DFT (PBEsol) predicts that the Ta-Nb-Ni-Al compound TaNb2Ni2Al7 (Cm, #8) (-3% uniaxial strain along [010]) has a volume of 14.7 Å³ per atom.
DFT (PBEsol) gives SnGe2Si2 (Imm2) a volume of 23.7 Å³ per atom.
PET-MAD-S 1.6 (machine-learned potential) predicts that In4HgSeS2 (P2/m, #10) has a volume of 24.4 Å³ per atom.
r2SCAN meta-GGA predicts that spinel Y2ZnS4 has a volume of 23.6 Å³ per atom.
r2SCAN meta-GGA predicts that NiAs-type MgSe (P63/mmc) has a volume of 20.5 Å³ per atom.
r2SCAN meta-GGA gives the Rh-Ir-Zn compound RhIrZn2 (Fm-3m, #225) a volume of 13.4 Å³ per atom.
r2SCAN+U+rVV10 predicts that the sodium iron oxide Na5Fe6O12 (P-1, #2) has a volume of 10.9 Å³ per atom.
vdW-DF3-opt2 predicts that Mo3W (Pm-3n) has a volume of 15.9 Å³ per atom.
PBEsol+SOC gives the radium telluride RaTe3 (P-42_1m, #113) a volume of 34.5 Å³ per atom.
HSE06 hybrid DFT gives magnesium boron nitride (P4/mmm, #123) a volume of 10.7 Å³ per atom. Experiment gives Mg3BN3 (P63/mmc) a volume of 12.46 Å³/atom (diffraction).
r2SCAN meta-GGA predicts that Co6Zn3Si2Ge (Cmmm) (-1% biaxial strain in the (001) plane) has a volume of 11.0 Å³ per atom.
r2SCAN meta-GGA gives the Sr-Sn compound Sr3Sn2 (P4_32_12, #96) a volume of 35.3 Å³ per atom.
BEEF-vdW predicts that In2Ga3P4Sb (R3m) (-1.5% uniaxial strain along [11-20]) has a volume of 25.0 Å³ per atom.
r2SCAN+rVV10 gives the yttrium gallium oxide YGa3O6 (P2_1/c, #14) a volume of 10.5 Å³ per atom.
MACE-MPA-0 (machine-learned potential) predicts that the Al-Ga compound Al5Ga (Cmmm, #65) has a volume of 16.6 Å³ per atom.
r2SCAN+rVV10 gives the Rb-K-Pb-Bi compound RbKPb2Bi2 (Imm2, #44) a volume of 36.6 Å³ per atom.
r2SCAN meta-GGA predicts that the Li-Pd compound LiPd (Pnma, #62) has a volume of 13.8 Å³ per atom. As measured, LiPd (P-6m2) has a volume of 13.85 Å³/atom (diffraction).
r2SCAN meta-GGA predicts that the magnesium lanthanum niobium oxide Mg2LaNbO6 (I4/m, #87) has a volume of 13.9 Å³ per atom.
r2SCAN meta-GGA predicts that the rhodium bismuth sulfide Rh3Bi2S2 (I2_13, #199) has a volume of 20.1 Å³ per atom.
r2SCAN meta-GGA predicts that In2SnSiP4 (Fmm2) has a volume of 23.6 Å³ per atom.
r2SCAN meta-GGA predicts that the hafnium gallium sulfide Hf5Ga3S (P6_3/mcm, #193) has a volume of 18.4 Å³ per atom.
r2SCANh gives ordered inverse spinel zinc orthotitanate a volume of 10.7 Å³ per atom. In the lab, Zn2TiO4 (P4322) shows a volume of 10.81 Å³/atom (diffraction).
PET-OMAD-S+D3(BJ) (machine-learned potential) gives ZrS2 (R-3m) (+1% biaxial strain in the (0001) plane) a volume of 20.9 Å³ per atom.
r2SCAN0 gives the palladium platinum ruthenium fluoride Pd8Pt7RuF48 (R-3, #148) a volume of 13.1 Å³ per atom.